Simulation summary

PET-OMat-S (machine-learned potential) predicts that GaAlPSb in No. 25 has a formation energy per atom of -0.3 eV atom⁻¹. r2SCAN predicts that tysonite-type samarium fluoride has a formation energy per atom of -4.5 eV atom⁻¹. As measured, SmF3 (phase not stated) has a formation enthalpy of -1700 kJ/mol. r2SCAN predicts that Pd2CdIn in Fm-3m has a formation energy per atom of -0.5 eV atom⁻¹. r2SCAN gives Ti₂CH₃ in No. 164 a formation energy per atom of -0.5 eV atom⁻¹. rSCAN predicts that GaBPSb in No. 156 has a formation energy per atom of -0.1 eV atom⁻¹. r2SCAN predicts that BaSn₂Te₂S in No. 44 has a formation energy per atom of -0.9 eV atom⁻¹. r2SCAN predicts that Ca2O in R-3m has a formation energy per atom of -2.0 eV atom⁻¹. r2SCAN+rVV10 gives cesium lead iodide (CsPbI₃) in No. 63 a formation energy per atom of -1.2 eV atom⁻¹. As measured, CsPbI3 (Pnma) has a formation enthalpy of -538.9 kJ/mol, or -1.117 eV/atom (solution calorimetry in DMSO). optB86b-vdW gives Hg3IrF6 in P-31m a formation energy per atom of -1.2 eV atom⁻¹. HSE06 predicts that CsAsS₂ in No. 12 has a formation energy per atom of -0.7 eV atom⁻¹. r2SCAN gives the Zr-Rh-Ir-Sn compound Zr₂RhIrSn₂ in No. 115 a formation energy per atom of -0.8 eV atom⁻¹. r2SCAN+rVV10 predicts that GaAl₂AsP₂ in No. 156 has a formation energy per atom of -0.6 eV atom⁻¹. r2SCAN gives CaY2SnC in P4/mmm a formation energy per atom of -0.7 eV atom⁻¹. r2SCAN gives C15 LaRu₂ in No. 227 a formation energy per atom of -0.1 eV atom⁻¹. HSE06 predicts that the cesium lead tin iodide Cs₂PbSnI₆ in No. 164 has a formation energy per atom of -1.1 eV atom⁻¹. r2SCAN predicts that the K-Li-Ca-Ag compound K₂LiCaAg in No. 129 has a formation energy per atom of -0.1 eV atom⁻¹. r2SCAN predicts that the manganese nickel phosphide MnNi₄P in No. 156 has a formation energy per atom of -0.3 eV atom⁻¹. r2SCAN+rVV10 gives molybdenum trioxide (MoO₃) in No. 63 a formation energy per atom of -2.1 eV atom⁻¹. When MoO3 (Pnma) is measured, the formation enthalpy is -744.6 kJ/mol (298 K). r2SCAN gives tetragonal silver tetraiodomercurate a formation energy per atom of -0.3 eV atom⁻¹. r2SCAN+rVV10 gives Cs4CrP2I2 in P2/m a formation energy per atom of -1.0 eV atom⁻¹. r2SCAN gives the strontium palladium oxide Sr₄PdO₆ in No. 167 a formation energy per atom of -2.4 eV atom⁻¹. LDA gives hafnium dichloride (HfCl₂) in No. 225 a formation energy per atom of -1.2 eV atom⁻¹. r2SCAN+SOC predicts that WSi₂C₃ in No. 156 has a formation energy per atom of 0.1 eV atom⁻¹. HSE06 gives the cesium rubidium oxide CsRbO in No. 166 a formation energy per atom of -0.9 eV atom⁻¹.